First ionisation energy
- scandium: 633 kJ/mol
- titanium: 659 kJ/mol
- vanadium: 651 kJ/mol
- chromium: 653 kJ/mol
- manganese: 717 kJ/mol
- iron: 762 kJ/mol
- cobalt: 760 kJ/mol
- nickel: 737 kJ/mol
- copper: 745 kJ/mol
- zinc: 906 kJ/mol